Calculated properties

Ba2SrTlO (space group P4/mmm) | LAK | formation energy -1.34 eV per atom
Ba2AgCuAs2 (space group P-6m2) | HSE06 | formation energy -0.91 eV per atom
rhombohedral VCrAlC (space group #160) | r2SCAN | formation energy -0.33 eV per atom
orthorhombic NiIn$_{3}$ (space group #63) | r2SCAN | formation energy -0.08 eV per atom
trigonal AgMgRhCl$_{6}$ (space group #163) | r2SCAN | formation energy -1.25 eV per atom
monoclinic AgNi$_{3}$(HPO$_{4}$)$_{2}$(PO$_{4}$) (space group #15) | r2SCAN+U | formation energy -1.85 eV per atom
orthorhombic Nb$_{2}$Ti$_{2}$CN$_{2}$ (space group #44) | PBEsol | formation energy -1.23 eV per atom
orthorhombic Y$_{3}$SiO (space group #62) | r2SCAN | formation energy -1.63 eV per atom
rhombohedral K$_{3}$TaSeTe$_{3}$ (space group #160) | LDA (remark: doubtful: it includes the strain energy of another functional's geometry) | formation energy -0.81 eV per atom
monoclinic HfTiO$_{4}$ (space group #14) | r2SCAN | formation energy -3.52 eV per atom [experimental value: HfTiO4 (orthorhombic alpha-PbO2 type, disordered, Pbcn): formation enthalpy -2034 kJ/mol, or -3.513 eV/atom (powder, 298 K, oxide-melt solution calorimetry with tabulated oxide enthalpies)]
rhombohedral Cu$_{7}$Au$_{6}$ (space group #166) | r2SCAN | formation energy 0.00 eV per atom
orthorhombic Y$_{3}$Pt$_{5}$ (space group #65) | r2SCAN | formation energy -1.14 eV per atom
monoclinic Mo$_{4}$C (space group #4) | r2SCAN | formation energy 0.03 eV per atom
orthorhombic Nb$_{4}$Cr$_{2}$Si$_{5}$ (space group #72) | r2SCAN | formation energy -0.53 eV per atom
AgAu5In2 (space group Pmm2) | MACE-MPA-0 (machine-learned potential) | formation energy -0.13 eV per atom
rhombohedral Li$_{3}$Tl$_{3}$CdBr$_{8}$ (space group #166) | r2SCAN+rVV10 | formation energy -1.25 eV per atom
orthorhombic RaPrCuS$_{3}$ (space group #63) | r2SCAN+rVV10 | formation energy -1.91 eV per atom
HfRuIrAl (space group F-43m) | vdW-DF2 | formation energy -0.97 eV per atom
tetragonal Zr$_{2}$O (space group #141) | r2SCAN | formation energy -1.91 eV per atom
tetragonal ZrTiSi (space group #129), 1 + 1 superlattice | HSE06 | formation energy -0.46 eV per atom
cubic Zr$_{3}$TaN (space group #221) | PBEsol | formation energy -0.74 eV per atom
tetragonal Ti$_{8}$Ta (space group #139) | r2SCAN | formation energy 0.10 eV per atom
rhombohedral Lu$_{2}$InBiO$_{6}$ (space group #146) | HSE06 (remark: doubtful: it includes the strain energy of another functional's geometry) | formation energy -2.49 eV per atom
monoclinic Yb$_{4}$YO(BO$_{3}$)$_{3}$ (space group #8) | r2SCAN | formation energy -3.15 eV per atom